First-principles data

With PBE, we obtain for Er1 Rh2 Si1 in #166 a formation energy of -1.03 eV per atom.
Calculations on Gd1 Ge1 K1 S4 in #4 with r2SCAN+rVV10 yield a density of 3.76 g/cm³, an energy above competing phases of -23 meV/atom and a cohesive energy of 4.54 eV/atom.
Calculations on Hg3PClF5 in Cm with r2SCAN+rVV10 yield a least plasma energy over polarisations of 0.08 eV, a share of sunlight that a flat surface absorbs of 56 %, a plasmonic quality −ε1/ε2 at 633 nm of 0.10 and a reflectance at 633 nm of 46 %.
With HSE06@PBE, we obtain for Ca1 Ga1 Ge1 H1 in #156 a computed band gap of 0.96 eV.
Calculations on Ca1 Ge1 Pt1 in #62 with r2SCAN yield a net magnetic moment of 0.00 μB per atom.
With PET-OMat-S (machine-learned potential), we obtain for GaInN2 in P3m1 a mean lattice thermal conductivity at 300 K of 53.77 W/(m K), a lattice thermal conductivity across the c axis at 300 K of 60.78 W/(m K), a lattice thermal conductivity along the c axis at 300 K of 39.77 W/(m K) and a mean lattice thermal conductivity at 300 K with a single isotope of each element of 56.19 W/(m K).
With PBE, we obtain for rock-salt YN in #225 a volume of 14.7 Å³ per atom. When it is measured, the volume is 14.65 Å³/atom (diffraction).
With PBE, we obtain for ZB InP ([110] axis strained uniaxially by +1.2%) a computed band gap of 0.38 eV. Experiment gives unstrained InP (cubic (-43m), F-43m) a band gap of 1.35 eV.
With r2SCAN, we obtain for Al1 Os4 Si3 in #229 a formation energy of -0.40 eV per atom.
Calculations on Cd1 La2 O2 Se2 in #137 with r2SCAN yield an electronic permittivity of 5.93, a lowest optical vibration of 31 cm⁻¹ and a top vibration frequency of 536 cm⁻¹.
Calculations on I6 K2 Os1 in #14 with r2SCAN+rVV10 yield a density of 5.10 g/cm³ and a cohesive energy of 2.83 eV/atom.
Calculations on O2 S1 Y2 in #194 with HSE06 yield a computed band gap of 3.98 eV. Measurements on O2 S1 Y2 (P-3m1) find a band gap of 4.8 eV.
With PBE+U, we obtain for As1 Ni1 O4 Tl1 in #15 a net magnetic moment of 0.00 μB per atom.
With HSE06, we obtain for Ca1 Li2 O7 Ta2 in #139 a computed least direct gap of 4.22 eV, a density of 6.24 g/cm³ and an energy above competing phases of 27 meV/atom.
Calculations on Li5 O5 Ta1 in #12 with r2SCAN yield a density of 4.61 g/cm³, an energy above competing phases of 4 meV/atom and a cohesive energy of 5.26 eV/atom.
With AM05, we obtain for Al2 Ca1 Ge2 in #164 a density of states within about 0.2 eV of the Fermi level of 0.117 states/eV per atom.
With r2SCAN, we obtain for Cl2 Li5 N1 in #187 (remark: without LO-TO splitting) a highest zone-center phonon frequency of 652 cm⁻¹.
With r2SCAN, we obtain for Ba2 Mn2 O5 in #5 a largest altermagnetic splitting of 0.20 eV, a mean altermagnetic splitting of 0.038 eV and a lead of the best altermagnetic order over the best other of 7.9 meV per magnetic atom.
With PBE+D3, we obtain for Mg1 O3 Zn2 in #71 a computed band gap of 1.67 eV. When Mg1 O3 Zn2 (alloy, P63mc) is measured, the band gap is 3.99 eV (film, optical transmission).
Calculations on Ge1 O4 Sn1 in #65 (+4.5% strain along [100], no Poisson relaxation) with PBEsol yield a lowest optical phonon at the zone centre (negative if imaginary) of 139.7 cm⁻¹.
Calculations on La3Lu in Pm-3m with PBE yield a volume of 35.0 Å³ per atom.
With r2SCAN+rVV10, we obtain for neutral Pt_Y in half-Heusler YPtBi (supercell of 24 atoms) a computed gap between filled and empty levels of 0.000 eV.
With PW91, we obtain for α-Zr in P63/mmc a volume of 23.3 Å³ per atom. Experiment gives it a volume of 23.28 Å³/atom (diffraction).
With r2SCAN, we obtain for SrPb2O3 in P213 a density-of-states mass of the electrons of 2.25 mₑ, an electron mass in the lightest direction of 0.61 mₑ, an electron mass in the heaviest direction of 0.61 mₑ, an electrons' distance to the next band at their edge of 0.00 eV, a density-of-states mass of the holes of 0.31 mₑ and a hole mass in the lightest direction of 0.32 mₑ.